First-principles data

| crystal | symmetry | observed | theory | quasi-harmonic atomic volume at 300 K (HSE06) [Å³/atom] | degree of cancellation of the positive part of the thermal expansion by negative-γ phonon modes at 300 K with the HSE06 hybrid functional [%] |
|---|---|---|---|---|---|
| lutetium tungsten oxide Lu2WO6 | P2/c, No. 13 | volume 11.96 Å³/atom (300 K, diffraction) | first-order quasi-harmonic phonons in HSE06 (with r²SCAN's k-mesh correction) | 12.10 | 0.00 |